TaNbC2 (space group P4/mmm), 1 + 1 superlattice by r²SCAN → DOS within ~0.4 eV of EF 0.325 states/eV per atom, free-carrier plasma energy averaged over all directions 7.886 eV, bare in-plane plasma frequency ωp,ab 7.848 eV, Drude plasma energy ħω_p along the c axis 7.962 eV, product of resistivity and electron mean free path, averaged over directions 7.244 10⁻¹⁶ Ω m², ρλ figure of merit for basal-plane transport 7.283 10⁻¹⁶ Ω m²
Ni3Pd2PtSi3 (space group Amm2, no. 38), neutral nickel vacancy defect (site 1 of 2), supercell of 36 atoms by PBEsol → DOS within ~0.4 eV of EF 0.255 states/eV per atom
Al8Fe4Gd (space group I4/mmm, no. 139), ε_biax = -2.4% in the (001) plane, all other strains zero by PBEsol → DOS within ~0.4 eV of EF 0.585 states/eV per atom, spin polarization near the Fermi level -21.31 %, maximum spin magnetic moment on a single atom 6.896 μ_B, strain energy 17.95 meV per atom, avg. in-plane stress (+ = tension) -8.858 GPa
ordered Zn0.75Cd0.25O (space group Pm-3m, no. 221) by LDA (remark: doubtful) → DOS within ~0.4 eV of EF 0.026 states/eV per atom
δ3-molybdenum mononitride by BLYP → DOS within ~0.4 eV of EF 0.405 states/eV per atom
Cu2NiIr (space group P3m1, no. 156) by r²SCAN → DOS within ~0.4 eV of EF 0.736 states/eV per atom, spin polarization near the Fermi level -21.83 %, maximum spin magnetic moment on a single atom 0.758 μ_B
Rh3Te2 (space group Cmcm, no. 63) by PBE → DOS within ~0.4 eV of EF 0.638 states/eV per atom
tr3-calcium disilicide, neutral calcium vacancy defect, supercell of 48 atoms by PBE+D3(BJ) (remark: doubtful: the average over energy may be far from the value at the Fermi level itself, and can even change the other way) → DOS within ~0.4 eV of EF 0.171 states/eV per atom
Ga2Al2N3P (space group P3m1), Se substituting for P, 1 in 4 by PBEsol → DOS within ~0.4 eV of EF 0.089 states/eV per atom
Pd3CoTiSi10 (space group Cm, no. 8) by r²SCAN (remark: doubtful: the average over energy may be far from the value at the Fermi level itself, and can even change the other way) → DOS within ~0.4 eV of EF 0.393 states/eV per atom
orthorhombic OsB2 (space group Pmmn) by LDA → DOS within ~0.4 eV of EF 0.221 states/eV per atom
B1 lanthanum phosphide by LDA → DOS within ~0.4 eV of EF 0.218 states/eV per atom
TiNbCN (space group P4/mmm), neutral Nb vacancy, 32-atom cell by PBE → DOS within ~0.4 eV of EF 0.377 states/eV per atom
TaHfC2 (space group P4/mmm, no. 123), superlattice with a 1 + 1 repeat by PBEsol → DOS within ~0.4 eV of EF 0.262 states/eV per atom, G_Hill 215.3 GPa, polycrystalline Young's modulus (Hill) 520.2 GPa, free-carrier plasma energy averaged over all directions 6.550 eV, bare in-plane plasma frequency ωp,ab 6.409 eV, Drude plasma energy ħω_p along the c axis 6.825 eV; vs experimental value: TaHfC2 (alloy, Fm-3m): Young's modulus = 559.3 GPa
MnPBr (space group Pca21, no. 29), spin-polarized, FM by LDA → DOS within ~0.4 eV of EF 0.671 states/eV per atom, spin polarization near the Fermi level -13.99 %, maximum spin magnetic moment on a single atom 3.311 μ_B
ZrScN2 (space group Pmmn), 2 + 2 superlattice by PBEsol+SOC → DOS within ~0.4 eV of EF 0.219 states/eV per atom